{"compound": "monoclinic NiH3IO6·6H2O", "space_group": "Pc, monoclinic", "method": "r²SCAN+rVV10", "calculated direct gap E_g^dir [eV]": 2.25, "calculated band gap with SOC [eV]": 2.24}
{"compound": "monoclinic Np2BiTl3S6", "space_group": "C2/m, monoclinic", "method": "HSE06", "calculated direct gap E_g^dir [eV]": 1.42}
{"compound": "hexagonal TbBr3", "space_group": "P6_3/mmc, hexagonal", "method": "HSE06", "remark": "4f levels left out", "calculated direct gap E_g^dir [eV]": 3.64}
{"compound": "Sr2SnSe5", "space_group": "P21212", "system": "on the r2SCAN+rVV10 structure", "method": "r²SCAN0", "calculated direct gap E_g^dir [eV]": 2.64}
{"compound": "Na2UO4", "space_group": "P2/m", "method": "HSE06", "calculated direct gap E_g^dir [eV]": 3.23}
{"compound": "rhombohedral SnCd3Br8", "space_group": "R-3m, rhombohedral", "method": "HSE06", "calculated direct gap E_g^dir [eV]": 3.77, "calculated band gap with SOC [eV]": 2.65, "calculated direct band gap with SOC [eV]": 3.72}
{"compound": "CaAcTcN4", "space_group": "P21/m", "method": "r2SCAN", "calculated direct gap E_g^dir [eV]": 2.01, "calculated band gap with SOC [eV]": 1.88}
{"compound": "orthorhombic MnCaBaSe3", "space_group": "Cmcm, orthorhombic", "method": "r²SCAN+rVV10", "calculated direct gap E_g^dir [eV]": 1.93}
{"compound": "tetragonal ZrCd2F8", "space_group": "I-42m, tetragonal", "method": "r2SCAN", "calculated direct gap E_g^dir [eV]": 5.87}
{"compound": "triclinic C8H11N3O3S", "space_group": "P-1, triclinic", "method": "HSE06", "calculated direct gap E_g^dir [eV]": 4.76, "calculated band gap with SOC [eV]": 4.72}
{"compound": "RbNiRhCl6", "space_group": "P312", "method": "r²SCAN+U+rVV10", "calculated direct gap E_g^dir [eV]": 2.29}
{"compound": "monoclinic InBi2Tl3Te6", "space_group": "C2/m, monoclinic", "method": "r²SCAN+rVV10", "calculated direct gap E_g^dir [eV]": 0.69, "calculated band gap with SOC [eV]": 0.08}
{"compound": "orthorhombic Cr2SeS2", "space_group": "Immm, orthorhombic", "method": "HSE06", "calculated direct gap E_g^dir [eV]": 1.44}
{"compound": "triclinic C14H26CoO6", "space_group": "P-1, triclinic", "method": "r²SCAN+rVV10", "calculated direct gap E_g^dir [eV]": 1.66}
{"compound": "trigonal SrAg2C2O6", "space_group": "P-3, trigonal", "method": "r²SCAN+rVV10", "calculated direct gap E_g^dir [eV]": 3.37}
{"compound": "monoclinic MoYNa2F8", "space_group": "P2/m, monoclinic", "method": "HSE06", "calculated direct gap E_g^dir [eV]": 4.12}
{"compound": "trigonal Mn5Mg7O12", "space_group": "P3m1, trigonal", "method": "HSE06", "calculated direct gap E_g^dir [eV]": 3.67}
{"compound": "CsLuBeSe3", "space_group": "Cmcm", "method": "r²SCAN+rVV10", "calculated direct gap E_g^dir [eV]": 2.56}
{"compound": "monoclinic TlH6As3O11", "space_group": "C2/m, monoclinic", "method": "r2SCAN", "calculated direct gap E_g^dir [eV]": 4.36, "calculated band gap with SOC [eV]": 4.23}
{"compound": "monoclinic C6H22Cl7N4Rh", "space_group": "C2/c, monoclinic", "method": "HSE06", "calculated direct gap E_g^dir [eV]": 3.61, "calculated band gap with SOC [eV]": 3.53}
{"compound": "C14H8MnN8", "space_group": "C2/c", "method": "HSE06", "calculated direct gap E_g^dir [eV]": 3.18}
{"compound": "CaTa3ON5", "space_group": "Ama2", "method": "HSE06", "calculated direct gap E_g^dir [eV]": 2.41, "calculated band gap with SOC [eV]": 2.14, "volumetric mass density [g/cm³]": 9.04, "decomposition energy (negative if stable) [meV per atom]": 65}
{"compound": "moganite (SiO2)", "space_group": "C2/c, monoclinic", "method": "GW (G₀W₀@r²SCAN)", "calculated direct gap E_g^dir [eV]": 9.93, "quasiparticle renormalization factor Z at the VBM": 0.82, "QP renormalization factor Z_CBM": 0.88, "lab value": "SiO2 (P42/mnm): optical gap = 8.75 eV (single crystal, 290 K, optical absorption threshold)"}
{"compound": "trigonal Ge4Sb2Te7", "method": "HSE06", "calculated direct gap E_g^dir [eV]": 0.59}